{"formula": "CsRb(NO3)2", "sg": "C2/c", "xc": "r2SCAN", "average volume per atom [Å³/atom]": 19.9}
{"formula": "Hf6C2O", "sg": "P-31m", "xc": "rev-vdW-DF2", "average volume per atom [Å³/atom]": 15.7}
{"formula": "LiHoPd6O8", "sg": "Pm-3", "xc": "r2SCAN+rVV10", "average volume per atom [Å³/atom]": 11.7}
{"formula": "K3WO4F", "sg": "P-43m, No. 215", "xc": "PBEsol", "average volume per atom [Å³/atom]": 19.7}
{"formula": "orthorhombic antiperovskite Sr3SiO", "xc": "HSE06", "average volume per atom [Å³/atom]": 25.6, "experiment": "volume 25.54 Å³/atom (diffraction)"}
{"formula": "Hf2Ti3Ni2", "sg": "C2/m, No. 12", "xc": "r2SCAN", "average volume per atom [Å³/atom]": 16.7}
{"formula": "CaIn3Pd4", "sg": "Im-3m, No. 229", "xc": "PBEsol", "average volume per atom [Å³/atom]": 17.8}
{"formula": "C4H2Cl2N2S", "sg": "P21/c, No. 14", "xc": "r2SCAN+rVV10", "average volume per atom [Å³/atom]": 14.1, "experiment": "volume 14.52 Å³/atom (100 K, diffraction)"}
{"formula": "Hf3Ru4Si", "sg": "P4/mmm, No. 123", "xc": "r2SCAN", "average volume per atom [Å³/atom]": 15.8}
{"formula": "C12H8FeN10", "sg": "C2/m, No. 12", "xc": "r2SCAN+rVV10", "average volume per atom [Å³/atom]": 11.1, "experiment": "volume 12.51 Å³/atom (293 K, diffraction)"}
{"formula": "Rb2Li2ZrS4", "sg": "C222, No. 21", "xc": "HSE06", "average volume per atom [Å³/atom]": 27.5}
{"formula": "CaFe2Si2", "sg": "I4/mmm, No. 139", "case": "-2% uniaxial strain along [100]", "xc": "HSE06", "remark": "doubtful", "average volume per atom [Å³/atom]": 16.6}
{"formula": "lithium manganese hydroxysulfate (LiMn(SO4)(OH))", "sg": "P21/c, No. 14", "xc": "r2SCAN+U", "average volume per atom [Å³/atom]": 10.6, "experiment": "volume 10.56 Å³/atom (diffraction)"}
{"formula": "LiZn2InTe4", "sg": "I-42m, No. 121", "xc": "r2SCAN+rVV10", "average volume per atom [Å³/atom]": 30.1}
{"formula": "W2Nb", "sg": "Cmcm, No. 63", "xc": "PET-MAD-S 1.6 (machine-learned potential)", "average volume per atom [Å³/atom]": 16.7}
{"formula": "Sr3Zn", "sg": "P4/mmm, No. 123", "case": "+1% biaxial strain in the (001) plane", "xc": "vdW-DF2", "average volume per atom [Å³/atom]": 43.3}
{"formula": "Rb2Ga2As2O", "sg": "C2/m, No. 12", "xc": "LAK", "average volume per atom [Å³/atom]": 25.3}
{"formula": "Ba2MgSb2", "sg": "P-3m1", "xc": "r2SCAN-L", "average volume per atom [Å³/atom]": 39.2}
{"formula": "Sr2Rh7P6", "sg": "P-421m", "xc": "r2SCAN", "average volume per atom [Å³/atom]": 16.9, "experiment": "volume 16.77 Å³/atom (diffraction)"}
{"formula": "Ta2VGe6", "sg": "C222, No. 21", "xc": "HSE06", "average volume per atom [Å³/atom]": 15.4}
{"formula": "TaNb2Mo3", "sg": "P2/m, No. 10", "xc": "r2SCAN+SOC", "average volume per atom [Å³/atom]": 16.7}
{"formula": "Sr2HfMoO6", "sg": "Fm-3m", "xc": "LDA", "average volume per atom [Å³/atom]": 12.7}
{"formula": "BaMgPdAu", "sg": "R3m", "xc": "r2SCAN", "average volume per atom [Å³/atom]": 26.1}
{"formula": "Ag2HgSnTe2Se2", "sg": "C2, No. 5", "xc": "r2SCAN+rVV10", "average volume per atom [Å³/atom]": 30.4}
{"formula": "Y4RuCo", "sg": "I422, No. 97", "xc": "r2SCAN+rVV10", "average volume per atom [Å³/atom]": 23.6}
{"formula": "YPd5Se", "sg": "P4/mmm", "xc": "r2SCAN", "average volume per atom [Å³/atom]": 17.3}
{"formula": "RbCaInTe3", "sg": "Cmcm, No. 63", "xc": "r2SCAN+rVV10", "average volume per atom [Å³/atom]": 36.9}
{"formula": "InAlN2", "sg": "R-3m, No. 166", "case": "+2.4% biaxial strain in the (0001) plane", "xc": "PET-OMAD-S+D3(BJ) (machine-learned potential)", "average volume per atom [Å³/atom]": 10.6}
{"formula": "La2Re3O9", "sg": "I23, No. 197", "xc": "HSE06", "average volume per atom [Å³/atom]": 13.2}
{"formula": "Tl2Cu2ZrSe4", "sg": "C2/m, No. 12", "case": "+0.5% biaxial strain in the (001) plane", "xc": "HSE06", "average volume per atom [Å³/atom]": 23.9}
{"formula": "Zr2S2SeTe", "sg": "P3m1", "case": "+1.5% biaxial strain in the (0001) plane", "xc": "LDA", "average volume per atom [Å³/atom]": 23.9}
{"formula": "Ru2IrO5", "sg": "Pmn21, No. 31", "xc": "r2SCAN", "average volume per atom [Å³/atom]": 10.8}